First-principles data

Q: What does r2SCAN give for orthorhombic Tb2Se3 (terbium(III) selenide) in Pnma?
A: The formation energy from the elements is -2.19 eV atom⁻¹.

Q: What does PBEsol give for orthorhombic Sr2SiS4 in Ama2?
A: The formation energy from the elements is -1.60 eV atom⁻¹.

Q: What does r2SCAN give for trigonal PuMgBiO6 in P-31c?
A: The formation energy from the elements is -2.19 eV atom⁻¹.

Q: What does r2SCAN give for B2 CoHf?
A: The formation energy from the elements is -0.41 eV atom⁻¹.
In the lab, CoHf (Pm-3m) shows a formation enthalpy of -85.6 kJ/mol (298 K, direct synthesis calorimetry).

Q: What does HSE06 give for cubic RhSi2 in Fm-3m?
A: The formation energy from the elements is -0.61 eV atom⁻¹.

Task: estimate the r2SCAN+rVV10, corrected for spin-orbit coupling result for C15 V2Ta in Fd-3m.
Answer: formation energy from the elements -0.13 eV atom⁻¹

Task: estimate the vdW-DF3-opt2 result for Cd3AsCl3 in Pm.
Answer: formation energy from the elements -0.77 eV atom⁻¹

Q: What does r2SCAN give for orthorhombic NiP (nickel monophosphide) in Cmc21?
A: The formation energy from the elements is -0.44 eV atom⁻¹.